compound	cell volume V (experimental) [Å³]
MgC6O14N8H14 (P-1, Z = 1, 150 K, diffraction)	422.7